tetragonal Y4SiBi3 (space group I4/mmm) / r²SCAN / E_f: -0.94 eV atom⁻¹
2H-CuAlO2 (space group P63/mmc) / GGA-PBEsol / minimum optical phonon frequency ω_min at the Γ point (imaginary modes negative): 72.56 cm^-1 / lattice thermal conductivity at 300 K, averaged over x, y and z: 60.88 W/m-K / κL (⊥ c, 300 K): 53.36 W/m-K / κph ∥ c at 300 K: 75.91 W/m-K / lattice thermal conductivity (κxx + κyy + κzz)/3 at 300 K with one isotope per element: 61.73 W/m-K; vs observed: CuAlO2 (delafossite, R-3m): thermal conductivity 3.5 W/(m K) (298 K, bulk material), thermal conductivity 3.5 W/(m K) (298 K)
cubic ZrFe4P12 (space group Im-3) / r²SCAN / calculated band-gap energy: 0.00 eV
monoclinic ScIr2Si2 (space group P21/c) / r²SCAN / net spin moment: 0.00 μB per atom
BaSrMg4 (space group P63mc) / r²SCAN / total solar absorptance of a smooth, flat surface: 29 % / localized surface plasmon resonance quality factor −ε1/ε2 at 633 nm: 1.45 / R(633 nm): 74 % / visible light transmission (VLT) at 10 nm film thickness: 42 % / polarization contrast in reflectance at 633 nm: 4 points
RbPbF3 (space group R3m) / r²SCAN / E_f: -2.65 eV atom⁻¹
hexagonal MgTiO2 (space group P63/mmc) / r²SCAN / ρ: 4.63 g/cm^3 / energy relative to competing phases: 53 meV atom⁻¹ / cohesive energy per atom: 5.85 eV atom⁻¹
rhombohedral ScGaN2 (space group R-3m), P = 4 GPa / GGA-PBEsol / (V − V0)/V0: -1.736 %
tetragonal Zr2Pt2InSb (space group P-4m2) / r²SCAN / ρ: 10.34 g/cm^3 / cohesive energy per atom: 5.72 eV atom⁻¹
PaNi2B2C (space group I4/mmm), compare: mixture / DFT-LDA / DFT-LDA atomic volume: 10.41 A^3/atom / E_f (LDA): -0.544 eV atom⁻¹
tetragonal RuCoNiAl3 (space group P4mm) / GGA-PBEsol / lattice constant a: 2.924 angstrom / cell length c: 8.502 angstrom / ρ: 6.843 g/cm^3 / mean NN distance: 2.493 angstrom
NaTaN2 (space group R-3m) / r²SCAN / E_f: -1.15 eV atom⁻¹
rhombohedral AsAlNSb (space group R3m), using the InAlNSb cell parameters / vdW-DF2 (remark: doubtful) / mean Fermi speed: 4.124 10⁵ m/s
hexagonal RbAuPo (space group P63/mmc), species: Po, start: crystal / r²SCAN / releasable Po content by mass: 42.5 %
Gd3Pt (space group Pnma), interstitial H / r²SCAN / binding energy of a single interstitial H atom: 0.87 eV / excess volume of the cell with one added H atom over the pristine cell: 1.3 Å3 / change in total magnetic moment of the cell on adding one H atom: -0.57 μB
cubic GaN, doped with 10^16.5 cm⁻³ Mg, grown at 650 °C with anion share 1 and 10^0 bar of hydrogen, annealed at 650 °C / r²SCAN (remark: hydrogen from H2 or its compound with the anion, whichever gives it the lower chemical potential) / electronic chemical potential μe at T = 300 K: 0.211 eV / acceptor ionization energy: 0.127 eV
B1 cadmium oxide, uniaxially strained by +1.6% along [111] / PET-MAD-S 1.6 (machine-learned potential) / volume per atom: 13.1 A^3/atom; vs observed: unstrained CdO (Fm-3m): volume 12.94 Å³/atom (diffraction)
tetragonal NaZrHO2 (space group P4mm) / r²SCAN+rVV10 (remark: without LO-TO splitting) / highest-frequency Γ mode without LO–TO splitting: 1492 cm^-1
orthorhombic Al2TeSe2 (space group Imm2) / HSE06+D3 / volume per atom: 25.6 A^3/atom
tetragonal Na2LiAlF6 (space group I41/acd) / r²SCAN+rVV10 / E_f: -3.44 eV atom⁻¹
orthorhombic Ba2MgCdTe4 (space group Pmc21) / a fit to the RPA's screening (on r²SCAN's bands) / range-separation parameter: 1.13 Å⁻¹
Be(BF4)2 (space group I-42d) / r²SCAN / E_f: -3.10 eV atom⁻¹
body-centered cubic molybdenum / SevenNet-l3i5 (machine-learned potential) / shear modulus (VRH average): 32.81 GPa / VRH-averaged elastic modulus E: 94.63 GPa / stiffness matrix element C11: 376.1 GPa / stiffness matrix element C12: 219.3 GPa / stiffness matrix element C44: 16.63 GPa; vs observed: shear modulus 126 GPa (polycrystal, 293 K), Young's modulus 320 GPa (bcc, 293 K), C11 460 GPa (bcc, single crystal, 298 K), C12 176 GPa (bcc), C44 110 GPa (bcc)
orthorhombic iron oxyfluoride (space group Cmcm) / r²SCAN+U / maximum atomic magnetic moment μ_max: 3.97 μB / saturation magnetization: 0.00 T / energy gain of the FM state over the most stable alternative spin configuration: -242.9 meV per magnetic atom; vs observed: FeOF (tetragonal, P42/mnm): ordered moment 4.8 μB (for Fe, neutron diffraction)
orthorhombic LaPtI (space group Pnma) / GGA-PBE / ρ: 8.62 g/cm^3 / energy relative to competing phases: 208 meV atom⁻¹ / cohesive energy per atom: 4.79 eV atom⁻¹
C15 Laves phase BaPd2 (space group Fd-3m) / DFT-LDA / DOS near EF (about ±0.2 eV): 0.243 states/eV per atom
tetragonal CsKO (space group P4/nmm) / G0W0 with the Bethe-Salpeter equation (from r²SCAN) / calculated G0W0+BSE optical gap: 2.86 eV / lowest direct exciton energy (G0W0+BSE): 2.86 eV / calculated Eb of the optical-gap exciton: 0.55 eV
tetragonal spinel lithium manganese oxide / r²SCAN+U / ρ: 4.28 g/cm^3 / energy relative to competing phases: 34 meV atom⁻¹ / total density of states (TDOS) at EF: 0.40 per eV per atom; vs observed: LiMn2O4 (spinel, Fd-3m): density 4.1 g/cm³
Cu4AuSc5O10 (space group P-1) / HSE / calculated band-gap energy: 3.52 eV
orthorhombic Rb3TaS4 (space group Pnma) / DD-r²SCANH with spin-orbit coupling / calculated band-gap energy: 5.02 eV
ZnPtV2O8 (space group Pmma) / r²SCAN / ρ: 5.55 g/cm^3 / energy relative to competing phases: 55 meV atom⁻¹ / cohesive energy per atom: 5.12 eV atom⁻¹
orthorhombic Li2Tl2SiSe4 (space group Ibam) / r²SCAN+rVV10 / volume per atom: 24.9 A^3/atom